{"compound": "orthorhombic LuNiC₂", "space_group": "#38", "experimental value": "LuNiC2 (monoclinic CDW superstructure, Cm): Debye temperature = 500 K (single crystal, calorimetric, low temperature specific heat)", "method": "hybrid DFT (HSE06)", "Debye temperature [K]": 509}